DFT results

[DFT-r2SCAN] monoclinic Mn4O8Sr [No. 14]: V/N = 12 Å³ per atom
[r²SCAN+rVV10] monoclinic Ga3RbTe4 [No. 10]: V/N = 34 Å³ per atom
[PET-OMAD-S (machine-learned potential)] tetragonal InO2SY [No. 99]: V/N = 17 Å³ per atom
[r²SCAN+D3(BJ)] orthorhombic Al3GaP2Sb2 [No. 38], -3% uniaxial strain along [001]: V/N = 24 Å³ per atom
[PET-OMat-S (machine-learned potential)] Y4Al3N7 [R3m]: V/N = 12 Å³ per atom
[PET-OMat-S (machine-learned potential)] orthorhombic HfO4Sn [No. 65]: V/N = 13 Å³ per atom
[DFT-r2SCAN] tetragonal PtSi3Sr [No. 107]: V/N = 18 Å³ per atom
[DFT-r2SCAN] tetragonal Pt2Rh5W [No. 139]: V/N = 14 Å³ per atom
[r²SCAN+rVV10] monoclinic CsSSiTe2Tl [No. 12]: V/N = 36 Å³ per atom
[DFT-PBEsol] β-NOTa: V/N = 11 Å³ per atom [measured: volume = 10.76 Å³/atom (diffraction)]
[r²SCAN+rVV10] monoclinic BiCa2GaP [No. 11]: V/N = 27 Å³ per atom
[DFT-r2SCAN] monoclinic HfMn3P2 [No. 12]: V/N = 13 Å³ per atom